With r2SCAN, we obtain for Ag2Nb3TeS6 (Amm2, no. 38) a volumetric mass density of 5.70 g/cm3, a ΔE vs. competing phases of -27 meV per atom, a cohesive energy of 4.72 eV per atom and an electronic density of states at the Fermi level N(E_F) of 0.33 per eV per atom.
With r2SCAN, we obtain for ScNbCoRu (F-43m, no. 216) an occupation n_3d per Sc atom of 1.9, an occupied Sc 3d band center relative to the Fermi level of -2.43 eV, an occupation n_4d per Nb atom of 4.2, an occupied Nb 4d band center relative to the Fermi level of -2.65 eV, an occupation n_3d per Co atom of 7.8 and an occupied Co 3d band center relative to the Fermi level of -2.30 eV.
With r2SCAN, we obtain for SrMg9Ga2 (I41/amd) a Fermi-level DOS projected onto Sr 4d orbitals (per eV per Sr atom) of 0.97, a Fermi-level DOS projected onto Ga 4s orbitals (per eV per Ga atom) of 0.11 and a Fermi-level DOS projected onto Ga 4p orbitals (per eV per Ga atom) of 0.37.
With r2SCAN, we obtain for Ba2AgIn (P21/m, no. 11) a LSPR quality factor −ε′/ε″ (λ = 633 nm) of 0.32, a solar-weighted absorptance of an optically thick sample of 48 %, a T_vis of a 10 nm film of 43 %, a width of the hyperbolic frequency range of 0.00 eV and a mean imaginary part of the interband dielectric function from 800 to 2500 nm of 30.
Calculations on YbRhF6 (Fm-3m, no. 225) with HSE06 yield a calculated smallest valence-to-conduction band separation at the same k-point of 4.01 eV.
Calculations on Sr2La2O5 (Cmce) with r2SCAN yield a stiffness coefficient c11 of 227 GPa, a stiffness coefficient c12 of 59.6 GPa, a stiffness coefficient c13 of 63.4 GPa, a stiffness coefficient c22 of 181 GPa, a stiffness coefficient c23 of 75.8 GPa and a stiffness coefficient c33 of 182 GPa.
With HSE06, we obtain for CaB2C2 (Pbam, no. 55) a volume per atom of 10.9 Å³ per atom.
With HSE06, we obtain for Cu2HgSnS4 (I-42m) a calculated minimum vertical band gap of 0.730 eV. In experiments on it, the band gap is 0.9 eV (powder, diffuse reflectance).
Calculations on the (10-11) Ba3OS2 surface (P-3m1, no. 164) (terminated by half a plane of O, with Ba beneath, from the bulk band edges) with HSE06 yield a surface IP of 4.66 eV.
Calculations on Tl3Mn2PuSe6 (C2/m, no. 12) with r2SCAN+rVV10 yield a net magnetic moment μ of 1.08 μ_B/atom.
Calculations on electrons in the conduction band of LiSrSbS3 (P21/c, no. 14) with r2SCAN + spin-orbit coupling yield a highest power factor normalised by the relaxation time at room temperature of 3.7 ×10¹⁰ W/(m K² s), a highest power factor normalised by the relaxation time at 600 K of 10 ×10¹⁰ W/(m K² s) and a highest power factor normalised by the relaxation time at 900 K of 17 ×10¹⁰ W/(m K² s).
With r2SCAN+rVV10, we obtain for Cs4In3PuBr12 (Im-3m, no. 229) a calculated E_g of 0.00 eV.
Calculations on the V_Li defect in Li2In2SiSe6 (Cc, no. 9) (site 4a at 0 0.1 0, in the growth that favours it most) with r2SCAN+rVV10 with HSE06 band edges (remark: further charges may be stable) yield a defect formation energy at mid-gap of 0.32 eV.
With HSE06 + spin-orbit coupling, we obtain for electrons in GeSi2O6 (C2/c) a highest power factor normalised by the relaxation time at room temperature of 3.1 ×10¹⁰ W/(m K² s), a highest power factor normalised by the relaxation time at 600 K of 8.5 ×10¹⁰ W/(m K² s) and a highest power factor normalised by the relaxation time at 900 K of 15 ×10¹⁰ W/(m K² s).
With HSE06, we obtain for the Sb_S defect (site 2 of 3) in Mg2Cd3S3Te2 (Cm, no. 8) (1 in 9) a calculated maximum gap around the Fermi energy of 1.321 eV and a calculated energy gap between occupied and unoccupied states of 0.000 eV.
Calculations on rhombohedral CsGeCl3 (R3m) with r2SCAN+rVV10 yield a CBM effective mass of 0.55 m_0.
Calculations on SrCd2UO6 (R3, no. 146) with r2SCAN yield a heat of formation of -2.49 eV per atom.
Calculations on Ra3Fe2O6 (I4/mmm, no. 139) with r2SCAN+U yield a shortest Fe–O distance of 1.88 angstrom and a shortest Ra–O distance of 2.82 angstrom.
Calculations on LaNi2In5 (Immm, no. 71) with r2SCAN yield an abs(C_Q) for Ni of 2.17 MHz and a highest Ni NQR frequency of 1.22 MHz.
With r2SCAN+U, we obtain for ZnNiGeO4 (P4122, no. 91) (at 600 K) a phonon frequency below which 50% of the heat is carried of 68 1/cm and a phonon frequency below which 90% of the heat is carried of 130 1/cm.
With r2SCAN, we obtain for Zr2V3Ir (P63/mmc, no. 194) a volume per atom of 16.5 Å³ per atom.
With HSE06 with r2SCAN's spin-orbit shift, we obtain for ZrSe2 on SiH a calculated energy gap of SiH of 2.91 eV and a calculated energy gap of ZrSe2 of 1.08 eV.
Calculations on ErTl7 (P4/mmm, no. 123) with r2SCAN+rVV10 (remark: 4f moments left out) yield a net magnetic moment μ of 0.00 μ_B/atom.
With HSE06, we obtain for Al_B-Al_B in hexagonal BN an E_b (Al_B^0 + Al_B^0 + h⁺ ⇌ (Al_B–Al_B)^+1, energy released on pairing) of 0.73 eV.